Calculations on NbRbS₄Sr (space group P2₁/m) with r2SCAN+rVV10 yield an absolute value of the nuclear quadrupole coupling constant of strontium of 29.2 MHz, a highest NQR transition frequency for Sr of 4.76 MHz, a main component V_zz of the EFG tensor at Nb of -4.06 ×10²¹ V/m², an electric field gradient asymmetry η at the niobium nucleus of 0.58, an absolute value of the nuclear quadrupole coupling constant of niobium of 31.4 MHz and a highest NQR transition frequency for Nb of 5.09 MHz.

With r²SCAN, we obtain for Ag₃AlZn₂ (space group Cmmm) an average QTAIM atomic volume of Ag of 19.1 Å^3, an average QTAIM atomic volume of Zn of 13.1 Å^3 and an average QTAIM atomic volume of Al of 10.5 Å^3.

Calculations on C₂₀H₂₀Cl₁₄Hg₃N₄ (space group P1̄) with r2SCAN+rVV10 yield a volume of 14 Å3/atom.

With r²SCAN, we obtain for Cl₆Cs₂LiRh (space group P3̄m1) a cell parameter a of 7.219 Å, a unit-cell edge length c of 6.057 Å, a density ρ of 3.574 g/cc and a mean nearest-neighbor separation of 2.630 Å.

Calculations on a substitutional O impurity at the N site (O_N) in wurtzite-derived BeN₂Si (site 4a at 0.08 0.13 0.38, in the growth that favours it most) with r2SCAN with HSE06 band edges yield a midgap formation energy of 0.98 eV.

With r²SCAN, we obtain for PtIn2 (space group Fm-3m) a DOS near E_F (about ±0.4 eV) of 0.402 states/eV per atom.

Calculations on a Mg-on-Si antisite (Mg_Si) in MgO₃Si (space group Pbca) (site 8c at 0.2 0.03 0.84) with r2SCAN with HSE06 band edges yield a (1-/2-) level relative to the valence band maximum of 3.00 eV and a (1-/2-) level's depth below the conduction band minimum of 3.76 eV.

Calculations on CaHfO3 (space group P4mm) with r²SCAN yield a Frohlich constant for electrons of 2.89, a polaronic binding energy of a conduction electron of 180 meV, an electron effective mass including polaronic renormalisation of 1.2 m0, a Fröhlich polaron coupling constant for holes of 5.35, a binding energy E_pol of a hole polaron of 344 meV and an average longitudinal optical (LO) phonon energy of 59 meV.

With r2SCAN+rVV10 shifted to the HSE06 gap, we obtain for CsDyTe₄ (space group P4/nbm) (remark: 4f levels left out) a calculated excess of the optical onset over the energy gap of 1.25 eV, a direct-transition absorption onset at α = 10 × 10⁴ cm⁻¹ of 2.02 eV, a direct contribution to the absorption coefficient at 589 nm of 11 per μm and an ideal solar cell efficiency for a 0.5 μm thick absorber with direct absorption only of 5.7 %.

With r²SCAN, we obtain for CuMgYZn (space group F4̄3m) a wavelength of the dip in R(λ) of 510 nm and a minimum reflectance of the dip of 28 %.

Calculations on Ta2O5 (space group Pbam) with r²SCAN yield a calculated minimum direct energy gap of 3.56 eV and a calculated SOC-corrected band gap of 3.52 eV. Experimentally, Ta2O5 (Amm2) has a band gap of 4.0 eV (powder, diffuse reflectance). Experimentally, Ta2O5 (phase not stated) has a band gap of 4.0 eV.

Calculations on C13H13OP (space group Pc) with r2SCAN+rVV10 yield an elastic constant C11 of 32.5 GPa, an elastic constant C12 of 8.9 GPa, an elastic constant C13 of 6.8 GPa, an elastic constant C22 of 20.5 GPa, an elastic constant C23 of 10.0 GPa and an elastic constant C33 of 14.8 GPa.

Calculations on BaPt2Ge2 (space group Cmcm) with r²SCAN yield an interband ε_2 at 3 eV of 11 and an interband ε_2 at 5 eV of 6.0.

Calculations on a neutral Sn monovacancy (V_Sn) in CGe₁₄Sn (space group P3m1) (64-atom cell) with MS2 yield a DOS near E_F (about ±0.4 eV) of 0.165 states/eV per atom.

With HSE06 + spin-orbit coupling, we obtain for holes in Ba2SrHf2O7 (space group I4/mmm) a 900 K Seebeck coefficient when doped to 1e+18 carriers per cubic centimeter of 873 μV/K, a 900 K Seebeck coefficient when doped to 1e+19 carriers per cubic centimeter of 675 μV/K, a 900 K Seebeck coefficient when doped to 1e+20 carriers per cubic centimeter of 477 μV/K and a 900 K Seebeck coefficient when doped to 1e+21 carriers per cubic centimeter of 279 μV/K.

With r2SCAN with HSE06 band edges, we obtain for Al₃Ag/a-HfO₂ (remark: a learned potential made the glass; doubtful) a p-type Schottky barrier height of 4.395 eV.

With PET-OMat-S (machine-learned potential), we obtain for Ca₂NiRhZn (space group Imm2) (at 6 GPa) a volume of 18 Å3/atom.

With r²SCAN, we obtain for Co₂NbZn (space group Fm3̄m) a maximum spin moment within an atomic sphere of 1.37 μ_B.

With r²SCAN, we obtain for Y3Al4 (space group Immm) a bulk modulus of 69 GPa.

With r²SCAN, we obtain for Pt2CuIn4 (space group R-3m) a PDOS(E_F) of platinum 5d orbitals per eV per atom of Pt of 0.24, a PDOS(E_F) of copper 3d orbitals per eV per atom of Cu of 0.096, a PDOS(E_F) of indium 5s orbitals per eV per atom of In of 0.090 and a PDOS(E_F) of indium 5p orbitals per eV per atom of In of 0.42.

Calculations on Y3Sc2Ga3O12 (space group Ia-3d) with r²SCAN yield a highest phonon frequency ω_max of 739 cm-1, a mean vibrational frequency of 362 cm-1, a Debye temperature from the mean lattice vibrational frequency of 694 K, a largest phonon DOS gap of 0 cm-1, a ZPVE of 67.2 meV/atom and a constant-volume specific heat capacity at 298 K of 0.503 J/(g K).

Calculations on Sc4BSe3 (space group Cmmm) with r²SCAN yield a formation energy per atom of -1.6 eV atom⁻¹.

Calculations on RhV₄ (space group C2/m) with r²SCAN yield a formation energy per atom of -0.3 eV atom⁻¹.

Calculations on CuS₃SrY (space group Pnma) with r²SCAN yield a constant-volume specific heat capacity at 298 K of 0.414 J/(g K).